YZrO2N (C2/c) | HSE06 | calculated least direct gap 3.68 eV
KAuSe (Pmma, no. 51) | HSE06 | calculated least direct gap 2.54 eV
TlGaCl4 (I-42m) | HSE06 | calculated least direct gap 5.62 eV
SbSBr (Pnma) | HSE06 | calculated least direct gap 2.54 eV [experimental value: optical gap 2.2 eV (approximate, light absorption)]
Bi2Mn4Se7 (R3m, no. 160) | r2SCAN+rVV10 | calculated least direct gap 1.54 eV
KScS2 (R-3m) | HSE06 | calculated least direct gap 3.72 eV
CaO·H2O (Pmmn) | PBE | calculated least direct gap 3.93 eV
LiY2PO6 (P21/c, no. 14) | HSE06 | calculated least direct gap 7.21 eV
CsSrAs (P4/nmm, no. 129) | HSE06 | calculated least direct gap 1.87 eV
Be2(H2PO2)3(OH) (C2, no. 5) | PBE | calculated least direct gap 5.57 eV
Pb5Ge3O11 (P-6) | HSE06 | calculated least direct gap 3.46 eV [experimental value: Pb5Ge3O11 (P3): band gap 3.2 eV (single crystal, approximate)]
Cu2SiS3 (Cmc21) | HSE06 | calculated least direct gap 2.73 eV | density 3.89 g/cm³ | energy above competing phases -31 meV/atom [experimental value: density 3.81 g/cm³ (high-temperature form); Cu2SiS3 (Cc): band gap 2.56 eV (powder)]
Tl3NbTe4 (P63, no. 173) | HSE06 | calculated least direct gap 2.01 eV
GaCl (gallium monochloride) (C2/m, no. 12) | HSE06+D3 | calculated least direct gap 1.33 eV | density 3.29 g/cm³ | energy above competing phases 78 meV/atom
Ga2SbSeBr (Cmc21, no. 36) | HSE06+D3 | calculated least direct gap 1.30 eV | density 5.05 g/cm³
RbAu3S2 (P-3m1, no. 164) | HSE06 | calculated least direct gap 2.73 eV
K2LiScSb2 (Ibam, no. 72) | PBE | calculated least direct gap 0.86 eV
YHfNbO6 (P-1, no. 2) | HSE06 | calculated least direct gap 5.19 eV
BaBiO2Cl (Cmcm, no. 63) | HSE06 | calculated least direct gap 4.36 eV [experimental value: band gap 3.71 eV (powder, UV-vis diffuse reflectance)]
double perovskite Sr2LuNbO6 | HSE06 | calculated least direct gap 4.95 eV | density 6.52 g/cm³ | energy above competing phases -42 meV/atom
Cs2Po (Fm-3m, no. 225) | HSE06 | calculated least direct gap 2.62 eV
NaHfI5 (P-1) | r2SCAN | calculated least direct gap 2.51 eV
K3Na2ThP3 (C2/m, no. 12) | HSE06 | calculated least direct gap 1.99 eV
Ba6SrO2(O2)5 (Cm, no. 8) | HSE06 | calculated least direct gap 3.63 eV